{"compound": "CaF2", "space_group": "Fm-3m, No. 225", "system": "defect pair of interstitial H and a Ca-site vacancy", "method": "r2SCAN", "binding energy E_b (positive = bound) for (V_Ca-H_i)^0 from V_Ca^1- + H_i^1+ [eV]": 1.69, "binding energy E_b (positive = bound) for (V_Ca-H_i)^1- from V_Ca^2- + H_i^1+ [eV]": 2.18}
{"compound": "Ba2CaBiO6", "space_group": "R-3, No. 148", "method": "r2SCAN", "electric field gradient V_zz at Ba [×10²¹ V/m²]": 3.79, "asymmetry parameter η of the Ba EFG tensor": 0.00, "abs(C_Q) for Ba [MHz]": 21.6, "highest NQR transition frequency for Ba [MHz]": 10.8, "electric field gradient V_zz at Ca [×10²¹ V/m²]": 0.76, "asymmetry parameter η of the Ca EFG tensor": 0.00}
{"compound": "RhSn", "space_group": "P213", "method": "PBEsol + spin-orbit coupling", "plasma frequency [eV]": 1.8, "v_F,rms [×10⁶ m/s]": 0.29, "Allen–Dynes logarithmically averaged phonon energy [meV]": 15, "λ-weighted rms phonon frequency √⟨ω²⟩ [meV]": 17, "λ⟨ω²⟩ [meV²]": 38, "energy below which phonons contribute 50% of the EPC constant λ [meV]": 15}
{"compound": "warwickite-type CoFeO(BO3)", "method": "r2SCAN+U", "E_hull [meV per atom]": 25, "density [g/cm3]": 4.61}
{"compound": "CdZn2O3", "space_group": "P3m1, No. 156", "system": "(10-10) in-plane biaxial strain of +0.75%", "method": "HSE06", "calculated E_g^dir [eV]": 1.096}
{"compound": "LaScZn2", "space_group": "Fm-3m, No. 225", "method": "HISS", "avg. Fermi velocity v_F [10⁵ m/s]": 4.076}
{"compound": "Cu2PdO4", "space_group": "C2/m, No. 12", "method": "r2SCAN+U", "E_hull [meV per atom]": 104, "density [g/cm3]": 6.55}
{"compound": "Y3AuC2", "space_group": "P63/mmc, No. 194", "method": "r2SCAN", "ε″ (interband, 0.5 eV)": 2.8, "ε″ (interband, 0.75 eV)": 4.8, "ε″ (interband, 1 eV)": 7.1, "ε″ (interband, 1.25 eV)": 11, "ε″ (interband, 1.5 eV)": 23, "ε″ (interband, 2 eV)": 32}
{"compound": "NiGe", "space_group": "Pm-3m, No. 221", "method": "PBEsol", "calculated band gap [eV]": 0.00}
{"compound": "a-SnO2-In2O3-HfO2-Ga2O3 (molar ratio 56.8:16.7:19.8:6.8)", "method": "r2SCAN+rVV10", "remark": "a learned potential made the glass; this method failed its lab check; its conductivities tend to be low", "κ_AF(100 K) [W/m-K]": 0.423, "κ_AF(150 K) [W/m-K]": 0.568, "κ_AF(200 K) [W/m-K]": 0.673, "κ_AF(250 K) [W/m-K]": 0.746, "κ_AF(400 K) [W/m-K]": 0.863, "κ_AF(500 K) [W/m-K]": 0.898}
{"compound": "YThCo2", "space_group": "I41md", "method": "r2SCAN", "ΔE_f [eV/atom]": -0.09}
{"compound": "AgAs2", "space_group": "P21/c, No. 14", "system": "conduction-band electrons", "method": "HSE06 + spin-orbit coupling", "absolute Seebeck coefficient S(T = 300 K) at doping level N = 1e+18 cm⁻³ [μV K⁻¹]": -451, "absolute Seebeck coefficient S(T = 300 K) at doping level N = 1e+19 cm⁻³ [μV K⁻¹]": -262, "absolute Seebeck coefficient S(T = 300 K) at doping level N = 1e+20 cm⁻³ [μV K⁻¹]": -131, "absolute Seebeck coefficient S(T = 300 K) at doping level N = 1e+21 cm⁻³ [μV K⁻¹]": -44}
{"compound": "HfRh4Zn2Si", "space_group": "P4/mmm, No. 123", "method": "MACE-MPA-0 (machine-learned potential)", "G_VRH [GPa]": 73.45, "Hill-averaged Young's modulus [GPa]": 197.6, "c11 [GPa]": 308.0, "c12 [GPa]": 141.1, "c13 [GPa]": 190.4, "c33 [GPa]": 250.7}
{"compound": "alpha-quartz GeO2", "space_group": "P3121, No. 152", "system": "defect pair of a P-for-Ge substitution and a N-for-O substitution", "method": "HSE06", "binding energy E_b (positive = bound) for neutral defects [eV]": 3.34}
{"compound": "WMo3", "space_group": "Immm, No. 71", "method": "r2SCAN", "N_5d(E_F) of W in states/(eV·W atom)": 0.34, "N_4d(E_F) of Mo in states/(eV·Mo atom)": 0.46}
{"compound": "Ba3W2O9", "space_group": "R-3c, No. 167", "system": "Y-for-Ba substitution", "method": "r2SCAN with HSE06 band edges", "remark": "further charges may be stable", "(1-/1+) defect level above the top of the valence band [eV]": 3.92}
{"compound": "RuBi2", "space_group": "Pnnm, No. 58", "method": "r2SCAN+rVV10", "ΔE_f [eV/atom]": 0.06}
{"compound": "Ag2BO2F", "space_group": "Cmcm, No. 63", "method": "r2SCAN", "electric field gradient V_zz at O [×10²¹ V/m²]": 6.45, "asymmetry parameter η of the O EFG tensor": 0.25, "abs(C_Q) for O [MHz]": 4.00, "highest NQR transition frequency for O [MHz]": 1.18, "electric field gradient V_zz at F [×10²¹ V/m²]": 14.1, "asymmetry parameter η of the F EFG tensor": 0.33}
{"compound": "NdB2C2", "space_group": "P4/mbm, No. 127", "method": "r2SCAN", "V/N [Å³/atom]": 11.1, "expt.": "volume = 10.91 Å³/atom (diffraction)"}
{"compound": "PrCuAl", "space_group": "P-62m, No. 189", "method": "r2SCAN", "modulus of elasticity in shear [GPa]": 31.6, "Young's modulus (Y) [GPa]": 82.9, "Poisson's ratio (μ)": 0.31, "density [g/cm3]": 6.14, "bulk modulus of elasticity [GPa]": 71.9, "universal anisotropic index": 0.76}
{"compound": "amorphous In62Hf30Sn8 oxide", "method": "r2SCAN+rVV10", "remark": "a learned potential made the glass; this method failed its lab check; its conductivities tend to be low", "κ_AF(100 K) [W/m-K]": 0.443, "κ_AF(150 K) [W/m-K]": 0.593, "κ_AF(200 K) [W/m-K]": 0.700, "κ_AF(250 K) [W/m-K]": 0.774, "κ_AF(400 K) [W/m-K]": 0.888, "κ_AF(500 K) [W/m-K]": 0.921}
{"compound": "NbPdAl", "space_group": "I4mm", "method": "r2SCAN", "bare conduction-electron plasma energy E_p [eV]": 4.23, "smallest eigenvalue of the unscreened plasma frequency tensor [eV]": 3.65, "lowest-energy plasmon [eV]": 16.77, "interband transition threshold [eV]": 0.33, "α_s (opaque sample) [%]": 44, "visible light transmittance of a 10 nm film [%]": 21}
{"compound": "KNiRuCl6", "space_group": "P312, No. 149", "method": "r2SCAN+U+rVV10 shifted to the HSE06 gap", "calculated absorption onset energy minus bandgap [eV]": 0.10, "lowest photon energy with direct absorption coefficient α_dir ≥ 10 μm⁻¹ [eV]": 3.78, "absorption coefficient at 589 nm from direct transitions [per μm]": 0.00, "theoretical maximum power conversion efficiency of a 0.5 μm thick solar cell from direct absorption [%]": 10.4}
{"compound": "Cs3CuMn2Cl9", "space_group": "C2/m", "method": "r2SCAN+U+rVV10", "effective mass of electrons [m₀]": 0.85}